GeP (No. 166) by r2SCAN+rVV10 -> vibrational entropy (50 K) 6.2 J/(mol K), vibrational entropy (100 K) 17.4 J/(mol K), vibrational entropy (200 K) 38.6 J/(mol K), vibrational entropy (298 K) 55.0 J/(mol K), vibrational entropy (600 K) 87.4 J/(mol K), vibrational entropy (1000 K) 112.4 J/(mol K) [experiment: GeP (C2/m): standard entropy 14.6 cal/(mol K) (298 K)]
Ga4Co3 (No. 166) by r2SCAN meta-GGA -> vibrational entropy (50 K) 14.0 J/(mol K), vibrational entropy (100 K) 60.9 J/(mol K), vibrational entropy (200 K) 149.8 J/(mol K), vibrational entropy (298 K) 212.8 J/(mol K), vibrational entropy (600 K) 330.4 J/(mol K), vibrational entropy (1000 K) 418.6 J/(mol K)
Al2Ga2Nd (No. 139) by r2SCAN meta-GGA -> vibrational entropy (50 K) 18.0 J/(mol K), vibrational entropy (100 K) 57.0 J/(mol K), vibrational entropy (200 K) 122.5 J/(mol K), vibrational entropy (298 K) 167.5 J/(mol K), vibrational entropy (600 K) 251.5 J/(mol K), vibrational entropy (1000 K) 314.5 J/(mol K)
Cu2CdSiS4 (I-42m) by r2SCAN meta-GGA -> vibrational entropy (50 K) 31.2 J/(mol K), vibrational entropy (100 K) 84.0 J/(mol K), vibrational entropy (200 K) 174.4 J/(mol K), vibrational entropy (298 K) 240.8 J/(mol K), vibrational entropy (600 K) 371.2 J/(mol K), vibrational entropy (1000 K) 471.2 J/(mol K)
ZnAg2SiO4 (No. 7) by r2SCAN meta-GGA -> vibrational entropy (50 K) 35.2 J/(mol K), vibrational entropy (100 K) 82.4 J/(mol K), vibrational entropy (200 K) 156.0 J/(mol K), vibrational entropy (298 K) 212.8 J/(mol K), vibrational entropy (600 K) 331.2 J/(mol K), vibrational entropy (1000 K) 428.0 J/(mol K)
cubic perovskite MgCsF3 by r2SCAN meta-GGA -> vibrational entropy (50 K) 9.5 J/(mol K), vibrational entropy (100 K) 35.5 J/(mol K), vibrational entropy (200 K) 91.0 J/(mol K), vibrational entropy (298 K) 133.5 J/(mol K), vibrational entropy (600 K) 215.5 J/(mol K), vibrational entropy (1000 K) 278.0 J/(mol K)
NiPbIO6 (No. 149) by r2SCAN meta-GGA -> vibrational entropy (50 K) 21.6 J/(mol K), vibrational entropy (100 K) 57.6 J/(mol K), vibrational entropy (200 K) 128.7 J/(mol K), vibrational entropy (298 K) 189.0 J/(mol K), vibrational entropy (600 K) 323.1 J/(mol K), vibrational entropy (1000 K) 432.0 J/(mol K)
BeSiSb2 (No. 122) by r2SCAN+rVV10 -> vibrational entropy (50 K) 13.6 J/(mol K), vibrational entropy (100 K) 38.4 J/(mol K), vibrational entropy (200 K) 79.6 J/(mol K), vibrational entropy (298 K) 111.2 J/(mol K), vibrational entropy (600 K) 174.8 J/(mol K), vibrational entropy (1000 K) 224.4 J/(mol K)
AlSbSe4 (No. 12) by r2SCAN+rVV10 -> vibrational entropy (50 K) 27.0 J/(mol K), vibrational entropy (100 K) 78.0 J/(mol K), vibrational entropy (200 K) 160.2 J/(mol K), vibrational entropy (298 K) 215.4 J/(mol K), vibrational entropy (600 K) 316.8 J/(mol K), vibrational entropy (1000 K) 392.4 J/(mol K)
Ga5Bi3O12 (No. 230) by r2SCAN meta-GGA -> vibrational entropy (50 K) 44 J/(mol K), vibrational entropy (100 K) 130 J/(mol K), vibrational entropy (200 K) 302 J/(mol K), vibrational entropy (298 K) 448 J/(mol K), vibrational entropy (600 K) 754 J/(mol K), vibrational entropy (1000 K) 998 J/(mol K)
Cu2MnGaSe4 (I-42m) by r2SCAN meta-GGA -> vibrational entropy (50 K) 40.8 J/(mol K), vibrational entropy (100 K) 111.2 J/(mol K), vibrational entropy (200 K) 220.8 J/(mol K), vibrational entropy (298 K) 294.4 J/(mol K), vibrational entropy (600 K) 430.4 J/(mol K), vibrational entropy (1000 K) 531.2 J/(mol K)
IrMgF6 (No. 148) by r2SCAN meta-GGA -> vibrational entropy (50 K) 14.4 J/(mol K), vibrational entropy (100 K) 48.8 J/(mol K), vibrational entropy (200 K) 121.6 J/(mol K), vibrational entropy (298 K) 181.6 J/(mol K), vibrational entropy (600 K) 306.4 J/(mol K), vibrational entropy (1000 K) 404.8 J/(mol K)
RuMgF6 (No. 148) by r2SCAN meta-GGA -> vibrational entropy (50 K) 12.0 J/(mol K), vibrational entropy (100 K) 44.8 J/(mol K), vibrational entropy (200 K) 117.6 J/(mol K), vibrational entropy (298 K) 176.8 J/(mol K), vibrational entropy (600 K) 300.8 J/(mol K), vibrational entropy (1000 K) 399.2 J/(mol K)
CaB6O10 (No. 14) by r2SCAN meta-GGA -> vibrational entropy (50 K) 12 J/(mol K), vibrational entropy (100 K) 46 J/(mol K), vibrational entropy (200 K) 122 J/(mol K), vibrational entropy (298 K) 196 J/(mol K), vibrational entropy (600 K) 388 J/(mol K), vibrational entropy (1000 K) 571 J/(mol K)
Cd2SnGeP4 (I-4) by r2SCAN meta-GGA -> vibrational entropy (50 K) 34.4 J/(mol K), vibrational entropy (100 K) 89.6 J/(mol K), vibrational entropy (200 K) 182.4 J/(mol K), vibrational entropy (298 K) 250.4 J/(mol K), vibrational entropy (600 K) 382.4 J/(mol K), vibrational entropy (1000 K) 482.4 J/(mol K)
ordered Mg0.25Cd0.75Se (No. 215) by r2SCAN+rVV10 -> vibrational entropy (50 K) 15.0 J/(mol K), vibrational entropy (100 K) 34.0 J/(mol K), vibrational entropy (200 K) 62.2 J/(mol K), vibrational entropy (298 K) 80.6 J/(mol K), vibrational entropy (600 K) 114.6 J/(mol K), vibrational entropy (1000 K) 140.0 J/(mol K)
LaRbSe4 (No. 125) by r2SCAN+rVV10 -> vibrational entropy (50 K) 43.8 J/(mol K), vibrational entropy (100 K) 110.4 J/(mol K), vibrational entropy (200 K) 200.4 J/(mol K), vibrational entropy (298 K) 257.4 J/(mol K), vibrational entropy (600 K) 360.0 J/(mol K), vibrational entropy (1000 K) 436.2 J/(mol K)
TiCl3 (No. 15) by r2SCAN+U+rVV10 -> vibrational entropy (50 K) 14.0 J/(mol K), vibrational entropy (100 K) 41.2 J/(mol K), vibrational entropy (200 K) 89.6 J/(mol K), vibrational entropy (298 K) 124.4 J/(mol K), vibrational entropy (600 K) 190.8 J/(mol K), vibrational entropy (1000 K) 241.2 J/(mol K) [experiment: TiCl3 (R-3): standard entropy 139.7 J/(mol K) (298.15 K, evaluated compilation)]
Lu2Si2O7 (No. 14) by r2SCAN meta-GGA -> vibrational entropy (50 K) 14 J/(mol K), vibrational entropy (100 K) 51 J/(mol K), vibrational entropy (200 K) 126 J/(mol K), vibrational entropy (298 K) 194 J/(mol K), vibrational entropy (600 K) 345 J/(mol K), vibrational entropy (1000 K) 475 J/(mol K)
Pt4La3 (No. 148) by r2SCAN meta-GGA -> vibrational entropy (50 K) 79.8 J/(mol K), vibrational entropy (100 K) 174.3 J/(mol K), vibrational entropy (200 K) 287.7 J/(mol K), vibrational entropy (298 K) 356.3 J/(mol K), vibrational entropy (600 K) 477.4 J/(mol K), vibrational entropy (1000 K) 566.3 J/(mol K)
CsFe(SO4)2 (P-3) by r2SCAN+U -> vibrational entropy (50 K) 30 J/(mol K), vibrational entropy (100 K) 80 J/(mol K), vibrational entropy (200 K) 170 J/(mol K), vibrational entropy (298 K) 242 J/(mol K), vibrational entropy (600 K) 403 J/(mol K), vibrational entropy (1000 K) 541 J/(mol K)
Pt3O4 (No. 223) by r2SCAN meta-GGA -> vibrational entropy (50 K) 12.6 J/(mol K), vibrational entropy (100 K) 46.2 J/(mol K), vibrational entropy (200 K) 106.4 J/(mol K), vibrational entropy (298 K) 154.0 J/(mol K), vibrational entropy (600 K) 256.9 J/(mol K), vibrational entropy (1000 K) 340.9 J/(mol K)
zircon-type CrEuO4 by r2SCAN meta-GGA -> vibrational entropy (50 K) 11.4 J/(mol K), vibrational entropy (100 K) 39.6 J/(mol K), vibrational entropy (200 K) 93.0 J/(mol K), vibrational entropy (298 K) 134.4 J/(mol K), vibrational entropy (600 K) 223.2 J/(mol K), vibrational entropy (1000 K) 295.8 J/(mol K)
EuCO3 (No. 62) by r2SCAN meta-GGA -> vibrational entropy (50 K) 10.5 J/(mol K), vibrational entropy (100 K) 35.0 J/(mol K), vibrational entropy (200 K) 76.0 J/(mol K), vibrational entropy (298 K) 106.5 J/(mol K), vibrational entropy (600 K) 172.0 J/(mol K), vibrational entropy (1000 K) 228.5 J/(mol K)
Y2GeO5 (No. 62) by r2SCAN meta-GGA -> vibrational entropy (50 K) 6.4 J/(mol K), vibrational entropy (100 K) 31.2 J/(mol K), vibrational entropy (200 K) 92.8 J/(mol K), vibrational entropy (298 K) 148.0 J/(mol K), vibrational entropy (600 K) 267.2 J/(mol K), vibrational entropy (1000 K) 364.0 J/(mol K)
Cs2B12Cl12 (R-3) by r2SCAN meta-GGA -> vibrational entropy (50 K) 117 J/(mol K), vibrational entropy (100 K) 255 J/(mol K), vibrational entropy (200 K) 463 J/(mol K), vibrational entropy (298 K) 624 J/(mol K), vibrational entropy (600 K) 980 J/(mol K), vibrational entropy (1000 K) 1287 J/(mol K)
SnBa2CsS4Cl (No. 140) by r2SCAN+rVV10 -> vibrational entropy (50 K) 54.9 J/(mol K), vibrational entropy (100 K) 144.0 J/(mol K), vibrational entropy (200 K) 270.0 J/(mol K), vibrational entropy (298 K) 351.9 J/(mol K), vibrational entropy (600 K) 504.0 J/(mol K), vibrational entropy (1000 K) 618.3 J/(mol K)
TiTl2O3 (No. 62) by r2SCAN meta-GGA -> vibrational entropy (50 K) 40.2 J/(mol K), vibrational entropy (100 K) 83.4 J/(mol K), vibrational entropy (200 K) 147.6 J/(mol K), vibrational entropy (298 K) 194.4 J/(mol K), vibrational entropy (600 K) 288.6 J/(mol K), vibrational entropy (1000 K) 362.4 J/(mol K)
Ga2AgAsSe2 (No. 119) by r2SCAN+rVV10 -> vibrational entropy (50 K) 39.0 J/(mol K), vibrational entropy (100 K) 92.4 J/(mol K), vibrational entropy (200 K) 174.0 J/(mol K), vibrational entropy (298 K) 228.6 J/(mol K), vibrational entropy (600 K) 330.6 J/(mol K), vibrational entropy (1000 K) 406.2 J/(mol K)
Sc5Sn3 (P63/mcm) by r2SCAN meta-GGA -> vibrational entropy (50 K) 24.8 J/(mol K), vibrational entropy (100 K) 90.4 J/(mol K), vibrational entropy (200 K) 199.2 J/(mol K), vibrational entropy (298 K) 272.8 J/(mol K), vibrational entropy (600 K) 408.0 J/(mol K), vibrational entropy (1000 K) 508.8 J/(mol K)
La3Ni2B2N3 (I4/mmm) by r2SCAN meta-GGA -> vibrational entropy (50 K) 16 J/(mol K), vibrational entropy (100 K) 65 J/(mol K), vibrational entropy (200 K) 164 J/(mol K), vibrational entropy (298 K) 240 J/(mol K), vibrational entropy (600 K) 396 J/(mol K), vibrational entropy (1000 K) 518 J/(mol K)
HfP2Se6 (No. 146) by r2SCAN+rVV10 -> vibrational entropy (50 K) 49.5 J/(mol K), vibrational entropy (100 K) 125.1 J/(mol K), vibrational entropy (200 K) 238.5 J/(mol K), vibrational entropy (298 K) 316.8 J/(mol K), vibrational entropy (600 K) 465.3 J/(mol K), vibrational entropy (1000 K) 577.8 J/(mol K)